Laboratory data

CaTi4(FeO4)3 (Im-3, Z = 2, powder diffraction) | experimental | unit cell volume 416.4 Å³, or 10.41 Å³ per atom
Sr5V3ClO12 (P63/m, 42 atoms per cell, diffraction) | experimental | unit cell volume 659.3 Å³, or 15.70 Å³ per atom
RbB3O5 (P212121, 36 atoms per cell, diffraction) | experimental | unit cell volume 445.9 Å³, or 12.39 Å³ per atom
DyVO4 (zircon type, I41/amd, 24 atoms per cell) | experimental | unit cell volume 322.1 Å³, or 13.42 Å³ per atom
LiAlSiO4 (Pc, 28 atoms per cell, diffraction) | experimental | unit cell volume 326.8 Å³, or 11.67 Å³ per atom
Sr2Fe2S2OF2 (I4/mmm, Z = 2, 293 K, diffraction) | experimental | unit cell volume 293.8 Å³, or 16.32 Å³ per atom
Nb3Pt (Pm-3n, 8 atoms per cell, polycrystal, X-ray Debye-Scherrer) | experimental | unit cell volume 136.9 Å³, or 17.12 Å³ per atom
Cd2H16C4O15S (C2/c, 152 atoms per cell, 295 K, diffraction) | experimental | unit cell volume 1529 Å³, or 10.06 Å³ per atom
Ba5Si2N6 (P212121, Z = 4, diffraction) | experimental | unit cell volume 970.6 Å³, or 18.66 Å³ per atom
SmRh2 (Fd-3m, Z = 8, diffraction) | experimental | unit cell volume 428.7 Å³, or 17.86 Å³ per atom
NBr3O4F10 (P21212, 72 atoms per cell, diffraction) | experimental | unit cell volume 1117 Å³, or 15.52 Å³ per atom
Sc2W3O12 (Pbcn, Z = 4, 200 K, diffraction) | experimental | unit cell volume 1236 Å³, or 18.18 Å³ per atom
H8PtC4S2I2 (P43212, 68 atoms per cell, 293 K, diffraction) | experimental | unit cell volume 990.2 Å³, or 14.56 Å³ per atom
HgPSe3 (C2/c, Z = 8, diffraction) | experimental | unit cell volume 1002 Å³, or 25.06 Å³ per atom
EuAl4Si2Rh (P4/mmm, 8 atoms per cell, 295 K, diffraction) | experimental | unit cell volume 144.6 Å³, or 18.07 Å³ per atom
KAu2 (P63/mmc, 12 atoms per cell, diffraction) | experimental | unit cell volume 268.1 Å³, or 22.34 Å³ per atom